First-principles data

Q: What does HSE06 hybrid DFT give for Ti₂C (space group P-3m1, No. 164)?
A: The V/N is 13.1 Å³ per atom.

Q: What does DFT (PBEsol) give for Bi₂OSe₂ (space group Cmc2₁, No. 36)?
A: The V/N is 23.9 Å³ per atom.

Task: estimate the r2SCAN meta-GGA result for Mo₄Mn (space group R-3m, No. 166) (remark: not the ground state).
Answer: V/N 15.3 Å³ per atom

Q: What does MACE-MPA-0 (machine-learned potential) give for Mg2Au2Al (space group C2/m)?
A: The V/N is 19.2 Å³ per atom.

Task: estimate the r2SCAN meta-GGA result for Pt₂CuCa₇O₁₂ (space group C2, No. 5).
Answer: V/N 12.6 Å³ per atom
Experiment gives it a volume of 12.37 Å³/atom (diffraction).

Q: What does r2SCAN+rVV10 give for HgMgSi₂P₄ (space group I-4, No. 82)?
A: The V/N is 20.8 Å³ per atom.

Q: What does r2SCAN meta-GGA give for Pd₃Mn₂Mg (space group P2/m, No. 10)?
A: The V/N is 15.1 Å³ per atom.

Task: estimate the r2SCAN+U+rVV10 result for Mn₂PbAgCl₈ (space group P-1, No. 2).
Answer: V/N 24.3 Å³ per atom

Q: What does vdW-DF3-opt2 give for SnPdSe (space group Pca2₁, No. 29)?
A: The V/N is 21.1 Å³ per atom.

Task: estimate the DFT (PBEsol) result for CdAgY₂ (space group P4/mmm, No. 123).
Answer: V/N 24.0 Å³ per atom

Task: estimate the r2SCAN meta-GGA result for Al₂NaKH₈ (space group R-3m, No. 166).
Answer: V/N 13.6 Å³ per atom

Q: What does r2SCAN meta-GGA give for AmLaS₃ (space group Pnma, No. 62)?
A: The V/N is 24.1 Å³ per atom.

Q: What does PET-MAD-S 1.6 (machine-learned potential) give for ZnBeTeSe (space group Cc, No. 9)?
A: The V/N is 22.5 Å³ per atom.

Q: What does r2SCAN meta-GGA give for rock-salt YN (space group Fm-3m, No. 225)?
A: The V/N is 14.7 Å³ per atom.
In experiments on YN (Fm-3m), the volume is 14.65 Å³/atom (diffraction).

Q: What does r2SCAN meta-GGA give for LuY₄P₅ (space group I4/m, No. 87) (+3% biaxial strain in the (001) plane)?
A: The V/N is 23.7 Å³ per atom.

Task: estimate the r2SCAN meta-GGA result for LaPaPt2Ge2 (space group P-3m1).
Answer: V/N 21.6 Å³ per atom

Q: What does DFT (PBEsol) give for CuHf (space group Pm-3m) (remark: doubtful)?
A: The V/N is 16.3 Å³ per atom.

Q: What does r2SCAN+D3(BJ) give for Al2Ti4O11 (space group P-1)?
A: The V/N is 13.4 Å³ per atom.

Task: estimate the r2SCAN+U+rVV10 result for K₂Mo₂O₅(C₂O₄)₂·2H₂O (space group P2₁/c, No. 14).
Answer: V/N 12.5 Å³ per atom
In the lab, it shows a volume of 12.91 Å³/atom (150 K, diffraction).

Q: What does r2SCAN+U give for CoFe3Sb2(PO4)6 (space group R3)?
A: The V/N is 13.1 Å³ per atom.

Q: What does r2SCAN meta-GGA give for GaPdRhCa₂ (space group Imm2, No. 44)?
A: The V/N is 20.9 Å³ per atom.

Q: What does r2SCAN meta-GGA give for CoRuZnSn (space group F-43m)?
A: The V/N is 14.3 Å³ per atom.

Task: estimate the DFT (PBEsol) result for AlLiO₂ (space group P6₃/mmc, No. 194).
Answer: V/N 9.8 Å³ per atom
In experiments on AlLiO2 (P41212), the volume is 10.52 Å³/atom (diffraction).

Task: estimate the r2SCAN meta-GGA result for SnZn₃Rh₄ (space group P4/mmm, No. 123).
Answer: V/N 14.1 Å³ per atom